Formula, Space group, Theory, Constant-volume heat capacity at 50 K [J/(mol K)], Constant-volume heat capacity at 100 K [J/(mol K)], Constant-volume heat capacity at 200 K [J/(mol K)], Constant-volume heat capacity at 298 K [J/(mol K)], Constant-volume heat capacity at 600 K [J/(mol K)], Constant-volume heat capacity at 1000 K [J/(mol K)], experimental value
CaMnSe₂, No. 166, r²SCAN, 36.4, 72.4, 91.2, 96.0, 98.8, 99.6, -
molybdenite (MoS₂), No. 194, r2SCAN+rVV10, 7.2, 24.0, 51.3, 62.4, 71.4, 73.5, "heat capacity = 63.6 J/(mol K) (298.15 K, evaluated compilation)"